First-principles data

Task: estimate the r2SCAN, of the electrons alone, at long wavelengths result for KAuO2 (space group Pmmm).
Answer: birefringence magnitude 0.731 and RI 2.062

Q: What does r2SCAN meta-GGA give for Lu3Pd3Bi2As (space group P-62m)?
A: The magnetic moment per atom is 0.00 μB/atom.

Q: What does r2SCAN meta-GGA give for cubic PdCoMnTi (space group F$\bar{4}$3m)?
A: The maximum local moment m$_{max}$ is 3.93 μ_B, the J$_{s}$ is 1.20 T, the magnitude of the spin polarisation P at the Fermi energy is 21 % and the lowest energy among non-FM spin configurations, referenced to FM is 72 meV per magnetic atom.

Task: estimate the r2SCAN meta-GGA result for tetragonal GaCuTh (space group I4$_{1}$md).
Answer: modulus of rigidity (G) 23 GPa and Young's modulus 65 GPa

Q: What does r2SCAN meta-GGA give for monoclinic TaLa$_{2}$SrAs$_{5}$ (space group P2$_{1}$/m)?
A: The density ρ is 7.03 g/cm³, the E$_{compound}$ − E$_{competing}$ phases is 40 meV per atom, the E$_{coh}$ per atom is 4.79 eV atom⁻¹ and the density of states at the Fermi level is 0.31 per eV per atom.

Task: estimate the r2SCAN+rVV10 result for Na2LiAuTe2 (space group Pmc21).
Answer: density ρ 5.62 g/cm³, E$_{compound}$ − E$_{competing}$ phases 25 meV per atom and E$_{coh}$ per atom 2.97 eV atom⁻¹

Q: What does PET-OMAD-S+D3(BJ) (machine-learned potential) give for a neutral aluminum vacancy (next to 3 As and 1 Sb) in monoclinic Al$_{4}$SbPAs$_{2}$ (space group Pm) (32-atom simulation cell, with respect to the elemental phases)?
A: The defect formation energy is 2.66 eV.

Task: estimate the rev-vdW-DF2 result for an atomically thin sheet of monoclinic SnTi$_{2}$ZrS$_{8}$ (space group P2) (2 monolayers) (remark: doubtful: the cells may differ in a second way, such as a distortion that only some of them made, so their differences needn't come from the stated change).
Answer: cleaving energy 0.34 J/m^2

Q: What does r2SCAN+rVV10 give for monoclinic Cd$_{2}$Ba$_{2}$As$_{3}$ (space group C2/m)?
A: The electron effective mass is 0.30 m0.

Task: estimate the r2SCAN+rVV10 result for ReTcCl8 (space group P2).
Answer: maximum local moment m$_{max}$ 1.79 μ_B, J$_{s}$ 0.00 T and lowest energy among non-FM spin configurations, referenced to FM -51 meV per magnetic atom

Q: What does r2SCAN meta-GGA give for tetragonal In$_{2}$Mg (space group I4/mmm)?
A: The magnetic moment per atom is 0.00 μB/atom.

Q: What does r2SCAN+rVV10 give for rhombohedral Ta$_{4}$As$_{3}$Te$_{2}$ (space group R3m)?
A: The calculated bandgap is 0.00 eV.

Task: estimate the r2SCAN meta-GGA result for tetragonal Ga$_{2}$Zn$_{3}$Hf (space group P4/mmm).
Answer: density ρ 9.10 g/cm³, E$_{compound}$ − E$_{competing}$ phases 13 meV per atom, E$_{coh}$ per atom 3.01 eV atom⁻¹ and density of states at the Fermi level 0.19 per eV per atom

Q: What does SevenNet-l3i5+D3(BJ) (machine-learned potential) give for trigonal GaAgCs$_{2}$Cl$_{6}$ (space group P$\bar{3}$m1) (uniaxial strain ε = +0.8% along [0001])?
A: The lowest ω$_{opt}$(Γ) (< 0 if imaginary) is 31.77 cm^-1.

Q: What does VASP (PBEsol with hybrid band edges) give for GaP, doped with 10^18.35 cm⁻³ Be, grown at 850 °C with anion share 0.5 and 10^−3.5 bar of hydrogen, annealed at 350 °C?
A: The log10 of the p-type carrier density in 1/cm³ is 18.25, the acceptor ionization energy is 0.0392 eV, the common logarithm of the compensating charge per cubic centimetre is 15.78 and the supersaturation of the dopant is -0.380 eV.

Q: What does r2SCAN meta-GGA give for orthorhombic ZrSc$_{3}$Si$_{8}$ (space group Pmm2)?
A: The incompressibility is 100 GPa.

Task: estimate the GGA-PBE result for tetragonal BeP$_{2}$O$_{6}$ (space group I4$_{1}$22).
Answer: magnetic moment per atom 0.00 μB/atom

Q: What does r2SCAN meta-GGA give for the (103) surface of SrPd2As2 (space group I4/mmm)?
A: The surface energy per unit area is 0.62 J/m^2.

Task: estimate the r2SCAN meta-GGA result for monoclinic Th$_{3}$PbO$_{7}$ (space group P2$_{1}$/m).
Answer: magnetic moment per atom 0.00 μB/atom

Q: What does r2SCAN meta-GGA give for LiAg2Ge (space group Fm-3m)?
A: The V/N is 16.1 Å³/atom.
Experiment gives it a volume of 15.82 Å³/atom (diffraction).

Q: What does a thermal average over PBEsol's bands (fitted to HSE06's) give for α-MgH$_{2}$ (carriers: holes)?
A: The hole transport effective mass m*$_{σ}$ from HSE06 bands is 1.291 m0.

Q: What does GGA-PBEsol give for α-Tl?
A: The N(E) within ~0.2 eV of E$_{F}$ is 0.424 states/eV per atom, the Fermi-surface average of v$_{F}$ is 11.36 10⁵ m/s, the G$_{VRH}$ is 6.11 GPa, the Hill-averaged Young's modulus is 17.33 GPa, the elastic constant C$_{11}$ is 38.39 GPa and the elastic constant C$_{12}$ is 33.55 GPa.
Measurements on it find a shear modulus of 2.71 GPa, a Young's modulus of 8.27 GPa, a C11 of 41.9 GPa (α-Tl, hcp) and a C12 of 35.4 GPa (hexagonal, single crystal, 298 K, adiabatic).

Q: What does r2SCAN meta-GGA give for monoclinic HfLi$_{2}$K$_{2}$Te$_{4}$ (space group C2/m)?
A: The density ρ is 4.78 g/cm³, the E$_{compound}$ − E$_{competing}$ phases is 2 meV per atom and the E$_{coh}$ per atom is 3.45 eV atom⁻¹.

Task: estimate the revPBE result for Heusler SnNi$_{2}$Mn (space group Fm$\bar{3}$m) (uniaxial strain ε = +2% along [110]).
Answer: magnetic moment per atom 0.99 μB/atom
Experiment gives unstrained SnNi2Mn (L2_1 Heusler, Fm-3m) a saturation moment per atom of 1 μB (3 K, SQUID M(H) extrapolated from 7 T).